Computed values

* epsilon-HfH2 (space group I4/mmm): PBEsol θ$_{D}$ from the mean sound velocity 289.1 K
* BaPbTi2O6 (space group P4mm): r2SCAN calculated electronic band gap 1.99 eV
* NiNb$_{4}$Si (space group P4/mcc): r2SCAN crystallographic density D$_{x}$ 7.96 g/cm³, E$_{coh}$ per atom 6.24 eV atom⁻¹, density of states at the Fermi energy 0.86 per eV per atom
* Sr2RhTaO6 (space group P21/c): r2SCAN net magnetization 0.00 μB per atom
* AgCs$_{2}$SbCl$_{6}$ double perovskite (space group Fm$\bar{3}$m), under 2 GPa: r2SCAN atomic volume 28.9 Å³/atom; vs experiment: AgCs2SbCl6 (Fm-3m) at ambient pressure: volume = 30.32 Å³/atom (213 K, diffraction)
* RbCsPoF$_{6}$ (space group F$\bar{4}$3m): r2SCAN crystallographic density D$_{x}$ 4.61 g/cm³, ΔE vs. competing phases 84 meV per atom, E$_{coh}$ per atom 3.64 eV atom⁻¹
* zinc-blende AlP (space group F-43m): PET-OMAD-S (machine-learned potential) empirical Vickers hardness estimate 6.477 GPa, longitudinal wave speed c$_{L}$ in a polycrystal 7.716 km s⁻¹, transverse acoustic velocity v$_{T}$ in polycrystalline form 4.271 km s⁻¹, θ$_{D}$ from the mean sound velocity 517.9 K; vs experiment: microindentation hardness = 5.5 GPa, Debye temperature = 687 K (300 K)
* Ni$_{2}$AgLiF$_{6}$ (space group Immm): PBEsol atomic volume 11.1 Å³/atom
* Nb2SnSb3 (space group Fmm2): r2SCAN+rVV10 ΔE vs. competing phases 37 meV per atom, density of states at the Fermi energy 0.53 per eV per atom
* Zn$_{3}$SiO$_{5}$ (space group R3m): HSE06 atomic volume 14.6 Å³/atom
* RbNa2Mg2Sb4 (space group P4/nmm): r2SCAN net magnetization 0.00 μB per atom
* WTaKO$_{6}$ (space group Ima2): DD-r2SCANH with spin-orbit coupling offset of the lowest direct gap above the band gap computed with DD-r²SCANH 0.20 eV
* TcK$_{2}$H$_{9}$ (space group P$\bar{6}$2m): r2SCAN (remark: without LO-TO splitting) highest-frequency Γ mode without LO–TO splitting 2010 cm⁻¹
* VMnTl$_{2}$Br$_{6}$ (space group P2$_{1}$/c): r2SCAN+U+rVV10 smallest energy separation to the next band among states near the valence band maximum 0.00 eV, m$_{h}$* along the lightest direction 4.90 mₑ, highest hole effective mass in any crystal direction 7.75 mₑ, energy separation to the next band at the valence band maximum 0.00 eV
* ThAl2 (space group P6/mmm): r2SCAN ΔH$_{f}$ -0.50 eV atom⁻¹; vs experiment: formation enthalpy = -140 kJ/mol (298 K, direct synthesis calorimetry)
* Os$_{2}$PbLi$_{2}$O$_{7}$ (space group I4/mmm): r2SCAN net magnetization 0.00 μB per atom
* Zn$_{3}$Na$_{2}$K$_{2}$F$_{10}$ (space group I4/mmm): r2SCAN net magnetization 0.00 μB per atom
* TcCrNaO$_{4}$ (space group Cm): r2SCAN+U atomic volume 12.2 Å³/atom
* MnU$_{2}$C$_{2}$ (space group I4/mmm): the learned potential PET-OMATPES, at its own relaxed structure and not DFT's MLIP-relaxed volume 15.72 Å³/atom, MLIP formation energy (MLIP-relaxed structures) -0.269 eV atom⁻¹, formation energy with respect to competing phases, with relaxations and energies from the same ML interatomic potential -14 meV per atom
* InTeCl (space group Pnnm): HSE06 calculated electronic band gap 2.58 eV
* LuK$_{3}$I$_{6}$ (space group C2): HSE06 calculated electronic band gap 4.77 eV
* Fe$_{4}$BN$_{4}$ (space group I$\bar{4}$): r2SCAN ΔH$_{f}$ -0.14 eV atom⁻¹
* AlY$_{5}$Ge$_{2}$ (space group Cmcm): r2SCAN atomic volume 26.0 Å³/atom
* PbMnO3 (space group Pnma): r2SCAN ΔH$_{f}$ -1.67 eV atom⁻¹
* AlB$_{2}$N$_{2}$P (space group P3m1): LAK ΔH$_{f}$ -0.67 eV atom⁻¹
* LiGaMo2O8 (space group P-1): PBEsol atomic volume 12.9 Å³/atom; vs experiment: volume = 12.93 Å³/atom (293 K, diffraction)
* Ti$_{2}$Eu$_{2}$O$_{5}$S$_{2}$ (space group I4/mmm): r2SCAN (remark: the magnetic order is undecided) net magnetization 1.09 μB per atom
* Sr2Cd2As3 (space group C2/m): r2SCAN+rVV10, averaged at 300 K average hole effective mass 0.38 mₑ
* In$_{2}$Mg (space group I4$_{1}$/amd): PBE ΔH$_{f}$ -0.06 eV atom⁻¹
* VCaLiO$_{4}$ (space group Cmcm): r2SCAN crystallographic density D$_{x}$ 3.02 g/cm³, ΔE vs. competing phases 2 meV per atom, E$_{coh}$ per atom 5.69 eV atom⁻¹
* YFeNi (space group Imma): r2SCAN crystallographic density D$_{x}$ 7.00 g/cm³, ΔE vs. competing phases 99 meV per atom, E$_{coh}$ per atom 4.63 eV atom⁻¹, density of states at the Fermi energy 0.73 per eV per atom
* Al$_{2}$SrSi$_{2}$ (space group P$\bar{3}$m1): PBEsol cell parameter a 4.175 angstrom, unit-cell parameter c 7.324 angstrom, crystallographic density D$_{x}$ 2.970 g/cm³, average nearest-neighbor distance ⟨d$_{NN}$⟩ 2.642 angstrom; vs experiment: a = 4.183, c = 7.41 Å (single crystal, 90 K, single-crystal diffraction)